Computed values

sodium mercury aluminum chloride NaHgAlCl₄ [P2₁/m, #11] | r2SCAN+rVV10 | energy above hull 78 meV/atom | cohesive energy 3.17 eV/atom | density 3.21 g/cm³ | formation energy with spin-orbit coupling -1.609 eV/atom
SrCaSn(PO₄)₂ [P2₁/m, #11] | DFT (r2SCAN) | shear modulus 15.6 GPa | Young's modulus 41.4 GPa | Poisson ratio 0.32 | density 3.86 g/cm³ | hydrostatic bulk modulus 31.5 GPa | universal anisotropy index 8.5
Mg-Ag-Zn compound MgAgZn [P6̄m2, #187] | DFT (r2SCAN) | permittivity at 633 nm (ε1) -15 | permittivity at 633 nm (ε2) 12
CdP2 [Pna21], at 300 K | DFT (r2SCAN) | lattice thermal conductivity 9.3 W/(m K) | isotopically pure lattice thermal conductivity 9.4 W/(m K) | lattice thermal conductivity in 100 nm grains 2.9 W/(m K) | lattice thermal diffusivity 6.0 mm²/s | isochoric heat capacity 1.55 MJ/(m³ K) | heat capacity weighted anharmonic linewidth percent of frequency 1.1; vs observed: CdP2 (P43212): thermal conductivity 15 W/(m K) (single crystal, 300 K)
amorphous iron-cobalt-boron alloy (76 at.% Fe, 12 at.% Co and 12 at.% B) | DFT (r2SCAN) (remark: a learned potential made the glass) | density 7.59 g/cm³
barium calcium zinc antimonide BaCaZnSb₂ [Cmc2₁, #36] | r2SCAN+rVV10 | electrons per atom (filled shells, Sb 5p) 4.8 | band centre from the valence band top (filled shells, Sb 5p) -1.99 eV
silver tetrafluoroaurate (AgAuF₄) [I4/mcm, #140] | DFT (r2SCAN) | gap slope with pressure -73.5 meV/GPa | theoretical gap slope with log volume 3.79 eV | theoretical least direct gap slope with log volume 3.77 eV | hydrostatic bulk modulus 51.6 GPa
Al₃GaTeSe₂S [Pm, #6] | r2SCAN+D3(BJ) (remark: doubtful) | electron effective mass 0.43 electron masses
1:2 ordered perovskite barium magnesium niobate, fluorine substitutional on oxygen (F(O)), 6i site at (0.17, 0.83, 0.67) | r2SCAN with HSE06 band edges (remark: further charges may be stable) | emission width at 300 K (hole capture at charge 0) 0.65 eV
C22H28MnN6O10S2 [P-1] | r2SCAN+rVV10 | volume 9.6 Å³ per atom
magnesium zinc nitride Mg₂ZnN₂ [I4/mmm, #139], 300 K | DFT (r2SCAN) | frequency below which heat is carried (50%) 97 cm-1 | frequency below which heat is carried (90%) 309 cm-1
FeCo3Ga2 [P4/mmm] | DFT (r2SCAN) | formation energy -0.20 eV per atom
scandium sulfide Sc₅S₆ [C2/m, #12] | DFT (r2SCAN) | elastic constant (C46) 19.6 GPa
Tb3CuSnS7 [P63], at 300 K | DFT (r2SCAN) | lattice thermal conductivity (a) 1.0 W/(m K) | lattice thermal conductivity (b) 1.0 W/(m K) | lattice thermal conductivity (c) 1.3 W/(m K)
Fr₂MnTe₂S₆ [P3̄c1, #165] | r2SCAN+rVV10 | field gradient Vzz (Te) -39.5 ×10²¹ V/m² | field gradient's asymmetry (Te) 0.00 | field gradient Vzz (S) 20.9 ×10²¹ V/m² | field gradient's asymmetry (S) 0.12 | quadrupole coupling size (S) 35.2 MHz | highest NQR line (S) 17.6 MHz
ordered Ta₀.₅Nb₀.₅Co₃ [Fm3̄m, #225] | r2SCAN+rVV10 | volume 11.6 Å³ per atom
titanium vanadium carbide Ti₂VC₃ [P3̄m1, #164], spin-orbit: if heavy | anisotropic Eliashberg theory in r2SCAN | superconducting temperature by anisotropic Eliashberg theory in r2SCAN, with any correction for spin-orbit coupling 4.0 K
lutetium nickel hydride LuNiH₄ [Cmcm, #63] | DFT (r2SCAN) | electrons per atom (filled shells, H 1s) 1.2 | band centre from the Fermi level (filled shells, H 1s) -6.71 eV
BaZn₂Si₂O₇ [Cmcm, #63], p-type conduction | r2SCAN with spin–orbit coupling | highest power factor over relaxation time (300 K) 7.0 ×10¹⁰ W/(m K² s) | highest power factor over relaxation time (600 K) 12 ×10¹⁰ W/(m K² s) | highest power factor over relaxation time (900 K) 14 ×10¹⁰ W/(m K² s)
zirconium selenide ZrSe₄ [C2/c, #15] | r2SCAN+rVV10 | density 4.99 g/cm³ | energy above competing phases 87 meV/atom | cohesive energy 4.27 eV/atom
ordered In₀.₂Al₀.₈Sb [Imm2, #44], vacancy on the indium sublattice (V(In)) | r2SCAN+rVV10 with HSE06 band edges (remark: further charges may be stable) | zero phonon line (hole capture at charge -3) 0.96 eV | relaxation energy (hole capture at charge -3) 0.09 eV | emission peak if radiative (hole capture at charge -3) 0.86 eV | emission width at 300 K (hole capture at charge -3) 0.16 eV
calcium yttrium telluride CaY₂Te₃ [P3̄m1, #164] | r2SCAN+rVV10 | unscreened plasma energy of free electrons 3.24 eV | least unscreened plasma energy over polarisations 1.54 eV | lowest plasmon 1.88 eV | width of clear window above plasmon 0.00 eV | plasmonic quality −ε1/ε2 at 633 nm 0.26 | sunlight absorbed by an opaque piece 55 %
BaCuSi₂P₃ [P2₁/m, #11], aluminum substitutional on silicon (Al(Si)), 1 in every 8 substituted | DFT (PBEsol) | substitution energy 0.20 eV
Mg-Hf-Ir-Al compound MgHfIrAl [F4̄3m, #216] | DFT (r2SCAN) (remark: signs depend on the cell's orientation) | second-harmonic coefficient (d14) -16.9 pm/V
Ni-Ir-Cu compound Ni₄IrCu₄ [I4/mmm, #139] | DFT (r2SCAN) | mean field temperature 320 K | Curie Weiss temperature 296 K | magnon bandwidth 667 meV
Ta-Ru compound Ta₁₁Ru [Immm, #71] | DFT (r2SCAN) | elastic constant (C44) 78.4 GPa | elastic constant (C55) 70.2 GPa | elastic constant (C66) 73.9 GPa
CrRh6Pt [P4/mmm] | DFT (r2SCAN) | magnetic moment 0.05 μB per atom
SrGa2S4 [Cccm], at 600 K | DFT (r2SCAN) | lattice thermal conductivity (a) 3.2 W/(m K) | lattice thermal conductivity (b) 1.2 W/(m K) | lattice thermal conductivity (c) 1.2 W/(m K)
barium lanthanum oxide Ba₂La₂O₅ [Pnma, #62] | DFT (r2SCAN) | bulk over shear modulus 2.58 | longitudinal sound speed 4.26 km/s | transverse sound speed 2.15 km/s | mean sound speed 2.41 km/s | Debye temperature 261 K | minimum lattice thermal conductivity 0.63 W/(m K)
MnP₂O₇ [P1̄, #2], 300 K | r2SCAN+U | lattice thermal conductivity (a) 11 W/(m K) | lattice thermal conductivity (b) 7.8 W/(m K) | lattice thermal conductivity (c) 6.0 W/(m K)
copper cadmium oxide Cu₂CdO₄ [I4₁/a, #88], 300 K | DFT (r2SCAN) | frequency below which heat is carried (50%) 63 cm-1 | frequency below which heat is carried (90%) 168 cm-1
C2H3K2O5P [P21/c], at 300 K | r2SCAN+rVV10 | lattice thermal conductivity 0.91 W/(m K) | isotopically pure lattice thermal conductivity 0.91 W/(m K) | lattice thermal conductivity in 100 nm grains 0.87 W/(m K) | lattice thermal diffusivity 0.48 mm²/s | isochoric heat capacity 1.90 MJ/(m³ K)